intermetallic NbAgCo3Ni (space group R3m), (0001)-plane biaxial strain: +0.75% / PBEsol+DMFT / Sommerfeld coefficient γ 43.506 mJ/(mol K²)
uranium cobalt boride UCo3B2 (space group P6/mmm) / r²SCAN / E_hull 0.0 meV atom⁻¹ / E_coh per atom 5.69 eV atom⁻¹ / DOS at EF 0.40 per eV per atom / band-structure Sommerfeld coefficient γ_band 5.58 mJ/(mol K²) / volumetric mass density 11.35 g/cc / ΔHf (incl. SOC) -0.377 eV atom⁻¹
amorphous In0.7Zn0.2Sn0.1O1.45 / r2SCAN+rVV10 (remark: a learned potential made the glass) / vibrational entropy (300 K) 2.69 k_B per atom / ZPVE 60.2 meV atom⁻¹
lanthanum ruthenium arsenide LaRu2As2 (space group P4/nmm) / r²SCAN / E_hull 65 meV atom⁻¹ / E_coh per atom 5.26 eV atom⁻¹ / DOS at EF 0.63 per eV per atom / band-structure Sommerfeld coefficient γ_band 7.40 mJ/(mol K²) / volumetric mass density 8.84 g/cc
intermetallic Ti14TaNb (space group Amm2) / r²SCAN / E_hull 66 meV atom⁻¹ / E_coh per atom 4.93 eV atom⁻¹ / DOS at EF 0.95 per eV per atom / band-structure Sommerfeld coefficient γ_band 35.7 mJ/(mol K²) / volumetric mass density 5.60 g/cc / ΔHf (incl. SOC) 0.064 eV atom⁻¹
BaCuTe2Se4 (space group I-42m) / r2SCAN+rVV10 / E_hull 50 meV atom⁻¹ / E_coh per atom 3.41 eV atom⁻¹ / DOS at EF 0.41 per eV per atom / band-structure Sommerfeld coefficient γ_band 7.76 mJ/(mol K²) / volumetric mass density 5.88 g/cc / ΔHf (incl. SOC) -0.644 eV atom⁻¹
niobium iron boride Nb2FeB2 (space group Immm) / r²SCAN / E_hull 73 meV atom⁻¹ / E_coh per atom 6.59 eV atom⁻¹ / DOS at EF 0.34 per eV per atom / band-structure Sommerfeld coefficient γ_band 4.00 mJ/(mol K²) / volumetric mass density 7.71 g/cc
molybdenum phosphide (MoP) (space group Cmcm) / PBEsol+DMFT / Sommerfeld coefficient γ 3.116 mJ/(mol K²); vs expt.: MoP (P-6m2): Sommerfeld coefficient = 2.38 mJ/(mol K²) (from the heat capacity, on a single crystal)
erbium rhodium germanide ErRh2Ge2 (space group I4/mmm) / r²SCAN / E_hull 0.0 meV atom⁻¹ / DOS at EF 0.47 per eV per atom / band-structure Sommerfeld coefficient γ_band 5.55 mJ/(mol K²) / volumetric mass density 10.04 g/cc
intermetallic HfPd5 (space group C2/m) / r²SCAN / E_hull 21 meV atom⁻¹ / E_coh per atom 5.10 eV atom⁻¹ / DOS at EF 0.35 per eV per atom / band-structure Sommerfeld coefficient γ_band 4.98 mJ/(mol K²) / volumetric mass density 12.64 g/cc / ΔHf (incl. SOC) -0.618 eV atom⁻¹
La6Co2Ir (space group P-31m) / r2SCAN+rVV10 / E_hull 118 meV atom⁻¹ / E_coh per atom 4.91 eV atom⁻¹ / DOS at EF 0.82 per eV per atom / band-structure Sommerfeld coefficient γ_band 17.37 mJ/(mol K²) / volumetric mass density 6.64 g/cc / ΔHf (incl. SOC) -0.123 eV atom⁻¹
intermetallic Sr2Ga3 (space group Cmcm) / r²SCAN / E_hull 9 meV atom⁻¹ / E_coh per atom 2.97 eV atom⁻¹ / DOS at EF 0.51 per eV per atom / band-structure Sommerfeld coefficient γ_band 6.00 mJ/(mol K²) / volumetric mass density 4.58 g/cc
amorphous Al2O3-SrO-HfO2 (31 mol% SrO and 28.2 mol% HfO2, balance Al2O3) / r2SCAN+rVV10 (remark: a learned potential made the glass) / vibrational entropy (300 K) 2.16 k_B per atom / ZPVE 77.5 meV atom⁻¹
intermetallic BaCaZn (space group P4/nmm) / r2SCAN+rVV10 / E_hull 24 meV atom⁻¹ / E_coh per atom 2.17 eV atom⁻¹ / DOS at EF 0.88 per eV per atom / band-structure Sommerfeld coefficient γ_band 6.24 mJ/(mol K²) / volumetric mass density 3.80 g/cc
iron cobalt silicide Fe3Co4Si (space group I4/mmm) / r2SCAN, harmonic / ω_upper/ω_lower of the lowest phonon gap (r2SCAN, 1 if none) 1 / zero-point energy (r2SCAN) 45.2 meV atom⁻¹ / vibrational contribution to the entropy at 298 K using the r²SCAN functional 186.4 J/(mol K)
Sr3SiO (space group Imma) / GGA-PBEsol / min. optical phonon freq. at Γ (imag. as negative) 14.52 cm⁻¹ / mean linear expansion coefficient α at room temperature 13.88 ppm/K / macroscopic Grüneisen parameter at room temperature 1.373 / molar heat capacity at constant pressure and 300 K 119.00 J/(mol K) / S_298.15 178.60 J/(mol K)
intermetallic MgNi2Al9 (space group I4_1/amd) / r²SCAN / E_hull 81 meV atom⁻¹ / E_coh per atom 3.81 eV atom⁻¹ / DOS at EF 0.25 per eV per atom / band-structure Sommerfeld coefficient γ_band 7.1 mJ/(mol K²) / volumetric mass density 3.41 g/cc
silver manganese gallium sulfide Ag2MnGaS4 (space group I-4) / r²SCAN / E_hull 41 meV atom⁻¹ / E_coh per atom 3.54 eV atom⁻¹ / DOS at EF 0.43 per eV per atom / band-structure Sommerfeld coefficient γ_band 8.16 mJ/(mol K²) / volumetric mass density 4.50 g/cc
yttrium palladium germanide YPd2Ge2 (space group I4/mmm) / r²SCAN / vibrational entropy at 50 K 25.0 J/(mol K) / vibrational entropy at 100 K 72.5 J/(mol K) / vibrational entropy at 200 K 144.0 J/(mol K) / vibrational entropy at 298 K 190.5 J/(mol K) / vibrational entropy at 600 K 275.5 J/(mol K) / vibrational entropy at 1000 K 339.0 J/(mol K)
Ir3Sn7 (space group Im-3m) / r²SCAN / isochoric molar heat capacity at 50 K 97 J/(mol K) / isochoric molar heat capacity at 100 K 186 J/(mol K) / isochoric molar heat capacity at 200 K 231 J/(mol K) / isochoric molar heat capacity at 298 K 241 J/(mol K) / isochoric molar heat capacity at 600 K 247 J/(mol K) / isochoric molar heat capacity at 1000 K 249 J/(mol K)
intermetallic Ba2Ag5In5 (space group Amm2) / r²SCAN / E_hull 64 meV atom⁻¹ / E_coh per atom 2.83 eV atom⁻¹ / DOS at EF 0.39 per eV per atom / band-structure Sommerfeld coefficient γ_band 11.0 mJ/(mol K²) / volumetric mass density 7.34 g/cc
rhodium palladium arsenide RhPdAs, thin (100)-oriented layer, approximately 8 Å thick, indexed in the unit cell of the ordered structure / PBEsol+DMFT / Sommerfeld coefficient γ 3.972 mJ/(mol K²)
vanadium iron antimonide VFeSb (space group P6_3/mmc) / PBEsol+DMFT / Sommerfeld coefficient γ 22.404 mJ/(mol K²)
Ti2Fe2In (space group P4/mbm) / PBEsol+DMFT / Sommerfeld coefficient γ 26.825 mJ/(mol K²)